DFT results

Within r2SCAN, BaSiBi2 in P21 is found to have a mean atomic volume of 34.8 Å3/atom.

monoclinic Li2Sc4HfV2N8 in Pc was studied in r2SCAN, where its mean atomic volume equals 10.3 Å3/atom.

Within r²SCAN+rVV10, monoclinic Na8As2Se in C2/m is found to have a mean atomic volume of 24.1 Å3/atom.

Within r2SCAN, orthorhombic Au2O in Imma is found to have a mean atomic volume of 17.5 Å3/atom.

tetragonal LaYZn2As2O2 in P4mm was studied in r2SCAN, where its mean atomic volume equals 18.1 Å3/atom.

La2PSe in P4/mmm was studied in LDA, where its mean atomic volume equals 26.6 Å3/atom.

scrutinyite-type SnO2 was studied in r2SCAN, where its mean atomic volume equals 11.9 Å3/atom. In the lab, SnO2 (P42/mnm) shows a volume of 11.92 Å³/atom (diffraction).

monoclinic TiWNi2Si2 in P21/m (pressurized to 5 GPa) was studied in PET-OMat-S (machine-learned potential), where its mean atomic volume equals 12.6 Å3/atom.

Within r²SCAN+U, orthorhombic InVO3 in Pnma is found to have a mean atomic volume of 10.9 Å3/atom.

tetragonal FeCo2Al4 in I4/mmm was studied in r2SCAN, where its mean atomic volume equals 13.1 Å3/atom.

triclinic CuTcO4Br in P-1 was studied in r2SCAN, where its mean atomic volume equals 17.3 Å3/atom.

Sc4PtCdAlGa in R3m was studied in PBEsol, where its mean atomic volume equals 18.9 Å3/atom.